Simulation summary

With r2SCAN + SOC, we obtain for BaPdSi (P213) (remark: The undoped crystal's own electrons and holes change the coefficient by 10 μV/K or more up to 10²¹ per cm³ at 300 K, up to 10²¹ at 600 K and up to 10²¹ at 900 K, and the second set's often at heavier doping and lower temperature too. Those values hang on the overlap, and on giving electrons and holes the same relaxation time. HSE06 gives these bands no gap) a thermoelectric power of the undoped crystal at 300 K with density-of-states scattering of -6 μV/K, a thermoelectric power of the undoped crystal at 600 K with density-of-states scattering of -12 μV/K and a thermoelectric power of the undoped crystal at 900 K with density-of-states scattering of -16 μV/K.
Calculations on rhombohedral ScBe$_4$C$_2$N (R3m) with r2SCANh yield a net spin moment of 0.00 μB/atom.
Calculations on tetragonal Mn$_4$Ni$_{15}$Pd (P4/mmm) with r²SCAN yield a calculated band-gap energy of 0.00 eV.
Calculations on triclinic CuNbO$_3$F (P$\bar{1}$) with r2SCAN+U yield a volume of 12.5 Å³/atom. When it is measured, the volume is 12.44 Å³/atom (diffraction).
With r²SCAN, we obtain for tetragonal WPtCd (P4/nmm) (ε$_{biax}$ = -3% in the (001) plane) a calculated band-gap energy of 0.00 eV.
With r²SCAN, we obtain for cubic FeNiAl$_2$ (Fm$\bar{3}$m) a logarithmic volume derivative of the magnetic moment of 3.13 and an incompressibility K of 149 GPa.
With r²SCAN, we obtain for ScTiAg4 (P4/mmm) a Fermi-level DOS projected onto Sc 3d orbitals (per eV per Sc atom) of 0.41, a Fermi-level DOS projected onto Ti 3d orbitals (per eV per Ti atom) of 1.00 and a Fermi-level DOS projected onto Ag 4d orbitals (per eV per Ag atom) of 0.025.
With HSE06, we obtain for AuInSn2 (P4mm) (remark: doubtful: it relaxed to a cell whose proportions differ from the given one's by over 8%) a mean density of states in a window of roughly ±0.2 eV centred on E$_F$ of 0.398 states/eV per atom and a mean Fermi velocity ⟨v$_F$⟩ of 10.20 10⁵ m/s.
Calculations on triclinic K$_2$H$_4$CdCr$_2$O$_{10}$ (P$\bar{1}$) with N12 (remark: doubtful: it includes the strain energy of another functional's geometry) yield an E$_{form}$ of -1.53 eV/atom.
With r²SCAN, we obtain for hexagonal SrAg$_3$Zn (P6$_3$/mmc) a Fermi-level DOS projected onto Sr 4d orbitals (per eV per Sr atom) of 0.56, a Fermi-level DOS projected onto Ag 4d orbitals (per eV per Ag atom) of 0.032 and a Fermi-level DOS projected onto Zn 3d orbitals (per eV per Zn atom) of 0.008.
Calculations on NiFeO3 (R3) with r2SCAN+U yield an electron effective mass for density of states calculations of 6.2 m_0, an effective density of states for electrons at T = 300 K of 3.9e+20 cm^-3, an energy offset of the next same-spin conduction band of 0.23 eV, an absolute energy difference between the majority- and minority-spin conduction band edges of 1.04 eV, an effective mass of holes of 3.9 m_0 and a valence-band density-of-states effective mass of 8.2 m_0.
With r²SCAN, we obtain for monoclinic La$_4$IrPt (C2/m) a nearest-neighbour bond length d(La–Ir) of 2.76 Å and a nearest-neighbour bond length d(La–Pt) of 2.85 Å.
With r2SCAN+rVV10 with HSE06 band edges, we obtain for Fm-3m Na2Se(110) on Pm-3m Ca3SnO(110) a ΔE$_v$ (film relative to the substrate) of -3.23 eV and a ΔE$_c$ (film relative to the substrate) of -0.522 eV.
With r²SCAN, we obtain for cubic Sc$_6$Al$_2$N (Fm$\bar{3}$m) a volumetric mass density of 3.22 g/cm³, an E$_{hull}$ (compound itself excluded from the hull) of 50 meV per atom, a cohesive energy (E$_{coh}$) of 4.76 eV/atom and a D(E$_F$) of 0.90 per eV per atom.
Calculations on Ca2Ir3PtSn4 (P-4m2) with r²SCAN yield an Ir 5d orbital occupancy per atom of 8.3, an occupied Ir 5d band center relative to the Fermi level of -2.61 eV, a Pt 5d orbital occupancy per atom of 9.1, an occupied Pt 5d band center relative to the Fermi level of -3.71 eV, a Sn 5s orbital occupancy per atom of 1.4 and an occupied Sn 5s band center relative to the Fermi level of -8.12 eV.
With r²SCAN, we obtain for hexagonal CuAuSb$_3$ (P$\bar{6}$c2) a Fermi-level DOS projected onto Cu 3d orbitals (per eV per Cu atom) of 0.10, a Fermi-level DOS projected onto Au 5d orbitals (per eV per Au atom) of 0.091, a Fermi-level DOS projected onto Sb 5s orbitals (per eV per Sb atom) of 0.046 and a Fermi-level DOS projected onto Sb 5p orbitals (per eV per Sb atom) of 0.50.
With SCAN, we obtain for monoclinic TiSe$_2$ (P2$_1$/c) (remark: doubtful: it includes the strain energy of another functional's geometry) an E$_{form}$ of -1.07 eV/atom.
With PBEsol, we obtain for tetragonal Hf$_2$Pt$_2$GaBi (I$\bar{4}$2d) a volume of 20.7 Å³/atom.
With r²SCAN, we obtain for cubic PdGaSb (F$\bar{4}$3m) a C11 of 117 GPa, a C12 of 89.7 GPa and a C44 of 16.6 GPa.
With r²SCAN, we obtain for monoclinic Ag$_3$IF$_2$ (C2/m) a mean Bader effective charge Q$_B$ of Ag of 0.58 e, a mean Bader effective charge Q$_B$ of I of -0.24 e and a mean Bader effective charge Q$_B$ of F of -0.75 e.
Calculations on monoclinic Ba$_2$Pt$_2$GaSn$_3$ (Cm) with r²SCAN yield a bulk elastic modulus of 59 GPa.
Calculations on a random solid solution of Cu$_2$ZnSi$_{0.083}$Ge$_{0.917}$Te$_4$ (I$\bar{4}$2m) with r2SCAN+rVV10 yield a mixing energy per atom (ΔE$_{mix}$) of 0.1 meV per atom, a regular-solution interaction parameter of 0.010 eV per shared site, a volumetric mass density of 6.00 g/cm³ and a deviation from Vegard's law, (V − V$_{Vegard}$)/V$_{Vegard}$ of 0.0 %.
With r²SCAN, we obtain for hexagonal Hf$_4$ZnAlC$_2$ (P$\bar{6}$m2) a size of the Al NMR quadrupolar coupling C$_Q$ of 18.1 MHz, a highest NQR transition frequency for Al of 5.42 MHz, an electric field gradient V$_{zz}$ at C of 0.28 ×10²¹ V/m² and an electric field gradient asymmetry η at the carbon nucleus of 0.00.
With r2SCAN+rVV10, we obtain for orthorhombic Au$_2$GeTe$_3$ (Imm2) a G of 15.8 GPa, an elastic modulus of 43.6 GPa, a transverse contraction ratio of 0.37, a volumetric mass density of 7.86 g/cm³, an incompressibility K of 56.8 GPa and a universal elastic anisotropy index of 1.4.